First-principles data

r2SCAN meta-GGA gives Pt₃Sn (P6₃/mmc) a formation energy relative to the convex hull of 84 meV atom⁻¹, a cohesive energy Ec of 5.38 eV per atom, a DOS at EF of 0.47 per eV per atom, a bare electronic specific heat coefficient γ of 4.48 mJ/(mol K²), a crystallographic density Dx of 17.88 g cm⁻³ and a formation energy E_f calculated with spin–orbit coupling (SOC) of -0.270 eV per atom. As measured, Pt3Sn (Pm-3m) has a formation enthalpy of -200 kJ/mol (at 298 K, by direct calorimetry).
r2SCAN meta-GGA predicts that CoIr₂Se₆ (Pnnm) has a formation energy relative to the convex hull of 83 meV atom⁻¹, a cohesive energy Ec of 4.10 eV per atom, a DOS at EF of 0.50 per eV per atom, a bare electronic specific heat coefficient γ of 10.53 mJ/(mol K²), a crystallographic density Dx of 8.93 g cm⁻³ and a formation energy E_f calculated with spin–orbit coupling (SOC) of -0.306 eV per atom.